## ordered Hf0.5Ti0.5O2 in No. 18
DFT (r2SCAN) results
phononic thermal conductivity κph parallel to the crystallographic a axis at 300 K from the BTE at the r2SCAN level: 4.99 W/(m K)
b-axis κl at T = 300 K obtained by solving the BTE with the r²SCAN functional: 6.30 W/(m K)
c-axis κ_lat at 300 K from first-principles Boltzmann transport (r²SCAN): 3.39 W/(m K)
thermal-conductivity-weighted median phonon mean free path at 300 K from r2SCAN BTE calculations: 31.7 nm
r2SCAN-BTE orientationally averaged lattice thermal conductivity at 300 K in the isotopically pure limit: 4.91 W/(m K)
four-phonon scattering fraction for heat-carrying modes at 300 K from the Boltzmann transport equation with r2SCAN: 7.6 %

## BiO4Ta in No. 52
DFT (r2SCAN) results
phononic thermal conductivity κph parallel to the crystallographic a axis at 300 K from the BTE at the r2SCAN level: 4.24 W/(m K)
b-axis κl at T = 300 K obtained by solving the BTE with the r²SCAN functional: 3.16 W/(m K)
c-axis κ_lat at 300 K from first-principles Boltzmann transport (r²SCAN): 3.15 W/(m K)
thermal-conductivity-weighted median phonon mean free path at 300 K from r2SCAN BTE calculations: 8.9 nm
r2SCAN-BTE orientationally averaged lattice thermal conductivity at 300 K in the isotopically pure limit: 3.53 W/(m K)
four-phonon scattering fraction for heat-carrying modes at 300 K from the Boltzmann transport equation with r2SCAN: 9.3 %

## As2Cs5GeSb in No. 62
DFT (r2SCAN) results
phononic thermal conductivity κph parallel to the crystallographic a axis at 300 K from the BTE at the r2SCAN level: 0.16 W/(m K)
b-axis κl at T = 300 K obtained by solving the BTE with the r²SCAN functional: 0.28 W/(m K)
c-axis κ_lat at 300 K from first-principles Boltzmann transport (r²SCAN): 0.20 W/(m K)
thermal-conductivity-weighted median phonon mean free path at 300 K from r2SCAN BTE calculations: 3.4 nm
r2SCAN-BTE orientationally averaged lattice thermal conductivity at 300 K in the isotopically pure limit: 0.22 W/(m K)
four-phonon scattering fraction for heat-carrying modes at 300 K from the Boltzmann transport equation with r2SCAN: 17.4 %

## Sb2S3 in P21/c
r²SCAN+rVV10 results
phononic thermal conductivity κph parallel to the crystallographic a axis at 300 K from the BTE at the r2SCAN level: 1.89 W/(m K)
b-axis κl at T = 300 K obtained by solving the BTE with the r²SCAN functional: 0.75 W/(m K)
c-axis κ_lat at 300 K from first-principles Boltzmann transport (r²SCAN): 2.98 W/(m K)
thermal-conductivity-weighted median phonon mean free path at 300 K from r2SCAN BTE calculations: 21.6 nm
r2SCAN-BTE orientationally averaged lattice thermal conductivity at 300 K in the isotopically pure limit: 1.93 W/(m K)
four-phonon scattering fraction for heat-carrying modes at 300 K from the Boltzmann transport equation with r2SCAN: 9.4 %
experiment: Sb2S3 (Pnma): thermal conductivity 1.3 W/(m K) (300 K)

## ordered Zr0.5Ti0.5S3 in No. 6
r²SCAN+rVV10 results
phononic thermal conductivity κph parallel to the crystallographic a axis at 300 K from the BTE at the r2SCAN level: 6.49 W/(m K)
b-axis κl at T = 300 K obtained by solving the BTE with the r²SCAN functional: 11.20 W/(m K)
c-axis κ_lat at 300 K from first-principles Boltzmann transport (r²SCAN): 1.49 W/(m K)
thermal-conductivity-weighted median phonon mean free path at 300 K from r2SCAN BTE calculations: 27.5 nm
r2SCAN-BTE orientationally averaged lattice thermal conductivity at 300 K in the isotopically pure limit: 6.43 W/(m K)
four-phonon scattering fraction for heat-carrying modes at 300 K from the Boltzmann transport equation with r2SCAN: 17.2 %

## geikielite (MgTiO3) in R-3
DFT (r2SCAN) results
phononic thermal conductivity κph parallel to the crystallographic a axis at 300 K from the BTE at the r2SCAN level: 12.30 W/(m K)
b-axis κl at T = 300 K obtained by solving the BTE with the r²SCAN functional: 12.30 W/(m K)
c-axis κ_lat at 300 K from first-principles Boltzmann transport (r²SCAN): 11.35 W/(m K)
thermal-conductivity-weighted median phonon mean free path at 300 K from r2SCAN BTE calculations: 47.8 nm
r2SCAN-BTE orientationally averaged lattice thermal conductivity at 300 K in the isotopically pure limit: 12.12 W/(m K)
four-phonon scattering fraction for heat-carrying modes at 300 K from the Boltzmann transport equation with r2SCAN: 4.3 %
experiment: thermal conductivity 6.7 W/(m K) (ceramic, 298 K, 1.7% porosity)

## S2TeY2 in No. 71
DFT (r2SCAN) results
phononic thermal conductivity κph parallel to the crystallographic a axis at 300 K from the BTE at the r2SCAN level: 6.08 W/(m K)
b-axis κl at T = 300 K obtained by solving the BTE with the r²SCAN functional: 5.58 W/(m K)
c-axis κ_lat at 300 K from first-principles Boltzmann transport (r²SCAN): 3.55 W/(m K)
thermal-conductivity-weighted median phonon mean free path at 300 K from r2SCAN BTE calculations: 23.1 nm
r2SCAN-BTE orientationally averaged lattice thermal conductivity at 300 K in the isotopically pure limit: 5.12 W/(m K)
four-phonon scattering fraction for heat-carrying modes at 300 K from the Boltzmann transport equation with r2SCAN: 22.8 %

## sulvanite-type Cu3TaSe4 in P-43m
DFT (r2SCAN) results
phononic thermal conductivity κph parallel to the crystallographic a axis at 300 K from the BTE at the r2SCAN level: 5.66 W/(m K)
b-axis κl at T = 300 K obtained by solving the BTE with the r²SCAN functional: 5.66 W/(m K)
c-axis κ_lat at 300 K from first-principles Boltzmann transport (r²SCAN): 5.66 W/(m K)
thermal-conductivity-weighted median phonon mean free path at 300 K from r2SCAN BTE calculations: 152.8 nm
r2SCAN-BTE orientationally averaged lattice thermal conductivity at 300 K in the isotopically pure limit: 5.71 W/(m K)
four-phonon scattering fraction for heat-carrying modes at 300 K from the Boltzmann transport equation with r2SCAN: 10.1 %

## As4Ba3Si2 in No. 15
DFT (r2SCAN) results
phononic thermal conductivity κph parallel to the crystallographic a axis at 300 K from the BTE at the r2SCAN level: 1.19 W/(m K)
b-axis κl at T = 300 K obtained by solving the BTE with the r²SCAN functional: 0.97 W/(m K)
c-axis κ_lat at 300 K from first-principles Boltzmann transport (r²SCAN): 1.08 W/(m K)
thermal-conductivity-weighted median phonon mean free path at 300 K from r2SCAN BTE calculations: 19.8 nm
r2SCAN-BTE orientationally averaged lattice thermal conductivity at 300 K in the isotopically pure limit: 1.15 W/(m K)
four-phonon scattering fraction for heat-carrying modes at 300 K from the Boltzmann transport equation with r2SCAN: 13.0 %

## GaAl2N3 in Cm
DFT (r2SCAN) results
phononic thermal conductivity κph parallel to the crystallographic a axis at 300 K from the BTE at the r2SCAN level: 110.27 W/(m K)
b-axis κl at T = 300 K obtained by solving the BTE with the r²SCAN functional: 156.20 W/(m K)
c-axis κ_lat at 300 K from first-principles Boltzmann transport (r²SCAN): 116.45 W/(m K)
thermal-conductivity-weighted median phonon mean free path at 300 K from r2SCAN BTE calculations: 622.1 nm
r2SCAN-BTE orientationally averaged lattice thermal conductivity at 300 K in the isotopically pure limit: 134.66 W/(m K)
four-phonon scattering fraction for heat-carrying modes at 300 K from the Boltzmann transport equation with r2SCAN: 1.9 %

## O12WY6 in No. 148
DFT (r2SCAN) results
phononic thermal conductivity κph parallel to the crystallographic a axis at 300 K from the BTE at the r2SCAN level: 4.06 W/(m K)
b-axis κl at T = 300 K obtained by solving the BTE with the r²SCAN functional: 4.06 W/(m K)
c-axis κ_lat at 300 K from first-principles Boltzmann transport (r²SCAN): 5.41 W/(m K)
thermal-conductivity-weighted median phonon mean free path at 300 K from r2SCAN BTE calculations: 41.8 nm
r2SCAN-BTE orientationally averaged lattice thermal conductivity at 300 K in the isotopically pure limit: 4.51 W/(m K)
four-phonon scattering fraction for heat-carrying modes at 300 K from the Boltzmann transport equation with r2SCAN: 8.7 %

## Mg3MoN4 in No. 31
r²SCAN+rVV10 results
phononic thermal conductivity κph parallel to the crystallographic a axis at 300 K from the BTE at the r2SCAN level: 41.63 W/(m K)
b-axis κl at T = 300 K obtained by solving the BTE with the r²SCAN functional: 33.54 W/(m K)
c-axis κ_lat at 300 K from first-principles Boltzmann transport (r²SCAN): 43.67 W/(m K)
thermal-conductivity-weighted median phonon mean free path at 300 K from r2SCAN BTE calculations: 144.4 nm
r2SCAN-BTE orientationally averaged lattice thermal conductivity at 300 K in the isotopically pure limit: 42.78 W/(m K)
four-phonon scattering fraction for heat-carrying modes at 300 K from the Boltzmann transport equation with r2SCAN: 2.4 %

## MgMo3S4 in No. 2
DFT (r2SCAN) results
phononic thermal conductivity κph parallel to the crystallographic a axis at 300 K from the BTE at the r2SCAN level: 2.11 W/(m K)
b-axis κl at T = 300 K obtained by solving the BTE with the r²SCAN functional: 2.16 W/(m K)
c-axis κ_lat at 300 K from first-principles Boltzmann transport (r²SCAN): 2.63 W/(m K)
thermal-conductivity-weighted median phonon mean free path at 300 K from r2SCAN BTE calculations: 36.0 nm
r2SCAN-BTE orientationally averaged lattice thermal conductivity at 300 K in the isotopically pure limit: 2.30 W/(m K)
four-phonon scattering fraction for heat-carrying modes at 300 K from the Boltzmann transport equation with r2SCAN: 16.5 %

## O8V2Zn3 in No. 64
DFT (r2SCAN) results
phononic thermal conductivity κph parallel to the crystallographic a axis at 300 K from the BTE at the r2SCAN level: 3.05 W/(m K)
b-axis κl at T = 300 K obtained by solving the BTE with the r²SCAN functional: 3.03 W/(m K)
c-axis κ_lat at 300 K from first-principles Boltzmann transport (r²SCAN): 3.81 W/(m K)
thermal-conductivity-weighted median phonon mean free path at 300 K from r2SCAN BTE calculations: 32.5 nm
r2SCAN-BTE orientationally averaged lattice thermal conductivity at 300 K in the isotopically pure limit: 3.31 W/(m K)
four-phonon scattering fraction for heat-carrying modes at 300 K from the Boltzmann transport equation with r2SCAN: 9.0 %

## GaMg2O6Sb in No. 146
DFT (r2SCAN) results
phononic thermal conductivity κph parallel to the crystallographic a axis at 300 K from the BTE at the r2SCAN level: 11.88 W/(m K)
b-axis κl at T = 300 K obtained by solving the BTE with the r²SCAN functional: 11.88 W/(m K)
c-axis κ_lat at 300 K from first-principles Boltzmann transport (r²SCAN): 13.64 W/(m K)
thermal-conductivity-weighted median phonon mean free path at 300 K from r2SCAN BTE calculations: 71.7 nm
r2SCAN-BTE orientationally averaged lattice thermal conductivity at 300 K in the isotopically pure limit: 12.57 W/(m K)
four-phonon scattering fraction for heat-carrying modes at 300 K from the Boltzmann transport equation with r2SCAN: 3.9 %

## akimotoite (MgO3Si)
DFT (r2SCAN) results
phononic thermal conductivity κph parallel to the crystallographic a axis at 300 K from the BTE at the r2SCAN level: 28.12 W/(m K)
b-axis κl at T = 300 K obtained by solving the BTE with the r²SCAN functional: 28.12 W/(m K)
c-axis κ_lat at 300 K from first-principles Boltzmann transport (r²SCAN): 20.16 W/(m K)
thermal-conductivity-weighted median phonon mean free path at 300 K from r2SCAN BTE calculations: 51.6 nm
r2SCAN-BTE orientationally averaged lattice thermal conductivity at 300 K in the isotopically pure limit: 25.99 W/(m K)
four-phonon scattering fraction for heat-carrying modes at 300 K from the Boltzmann transport equation with r2SCAN: 2.6 %
experiment: MgO3Si (enstatite, Pbca): thermal conductivity 4.5 W/(m K) (298 K, average of literature measurements, mostly 20-35 C), thermal conductivity 4.34 W/(m K) (293 K)